Simulation summary

Q: What does DFT-r2SCAN give for cubic Ca3Pt4Ga4 (space group No. 217)?
A: The energy above hull (E_hull) is 50 meV/atom, the energy of cohesion is 4.59 eV per atom, the D(EF) is 0.27 per eV per atom, the bare linear specific-heat coefficient γb is 6.9 mJ/(mol K²), the ρ is 8.58 g/cc and the ΔEf with SOC is -0.903 eV per atom.

Q: What does r2SCAN+rVV10 give for monoclinic Y8As4Se3 (space group No. 12)?
A: The energy above hull (E_hull) is 39 meV/atom, the energy of cohesion is 5.49 eV per atom, the D(EF) is 0.44 per eV per atom, the bare linear specific-heat coefficient γb is 15.8 mJ/(mol K²) and the ρ is 5.48 g/cc.

Q: What does first-order quasi-harmonic phonons in HSE06 (with r2SCAN's k-mesh correction) give for Lu2Si2O7 (space group C2/m)?
A: The average linear thermal expansion coefficient at room temperature (HSE06) is 2.3 10⁻⁶/K, the mean linear thermal expansion coefficient from 300 to 1000 K calculated with HSE06 is 3.4 10⁻⁶/K, the mode-averaged Gruneisen parameter ⟨γ⟩ from HSE06 at room temperature is 0.47, the HSE06 thermal pressure coefficient at room temperature is 1.04 MPa/K, the Reuss bound on the bulk modulus at room temperature calculated with the HSE06 hybrid functional is 153.0 GPa and the specific heat at constant pressure at room temperature calculated with HSE06 is 188 J/(mol K).
Experimentally, Lu2Si2O7 (C2/m) has a linear thermal expansion coefficient of 5.4 10⁻⁶/K (polycrystal, 295 to 1523 K, dilatometry up to 1250 °C).

Q: What does PET-OMAD-S (machine-learned potential) give for Mg2SnS3 (space group P-3m1)?
A: The S_298.15 is 187.86 J/(mol K).

Q: What does DFT-r2SCAN give for tetragonal Mg2Pt9Zn (space group No. 123)?
A: The energy above hull (E_hull) is 0.0 meV/atom, the energy of cohesion is 5.21 eV per atom, the D(EF) is 0.92 per eV per atom, the bare linear specific-heat coefficient γb is 26.0 mJ/(mol K²), the ρ is 17.21 g/cc and the ΔEf with SOC is -0.510 eV per atom.

Task: estimate the DFT-PBEsol result for cubic InTe (space group No. 225).
Answer: linear CTE α_avg (300 K) 20.50 10⁻⁶/K, Grüneisen parameter at room temperature 2.165, heat capacity at constant pressure (300 K) 51.70 J/(mol K) and S_298.15 98.38 J/(mol K)
In experiments on InTe (I4/mcm), the heat capacity is 50.68 J/(mol K) (298.15 K, adiabatic calorimetry) and the standard entropy is 25.26 cal/(mol K) (298 K).

Task: estimate the r2SCAN, harmonic, at constant volume result for Sc3SnB (space group Pm-3m).
Answer: CV(298 K) from r2SCAN harmonic phonons 108.0 J/(mol K)

Q: What does DFT-PBEsol give for orthorhombic LaCu2Si2 (space group No. 69)?
A: The linear CTE α_avg (300 K) is 10.84 10⁻⁶/K, the Grüneisen parameter at room temperature is 1.679, the heat capacity at constant pressure (300 K) is 116.85 J/(mol K) and the S_298.15 is 149.45 J/(mol K).

Task: estimate the r2SCAN+rVV10 result for tetragonal Ca3LaSe4 (space group No. 139).
Answer: energy above hull (E_hull) 46 meV/atom, energy of cohesion 4.98 eV per atom, D(EF) 0.25 per eV per atom, bare linear specific-heat coefficient γb 4.72 mJ/(mol K²) and ρ 4.52 g/cc

Q: What does PBEsol+DMFT give for CrPt2 (space group Immm) (remark: not the ground state)?
A: The coefficient of the T-linear term in the electronic heat capacity is 13.458 mJ/(mol K²).

Q: What does PBEsol+DMFT give for orthorhombic Pt4NiGa(100) surface (space group No. 65) (7.8 Å film)?
A: The coefficient of the T-linear term in the electronic heat capacity is 25.344 mJ/(mol K²).

Q: What does PBEsol+DMFT give for rhombohedral Ca2Rh3Zn (space group No. 166)?
A: The coefficient of the T-linear term in the electronic heat capacity is 9.402 mJ/(mol K²).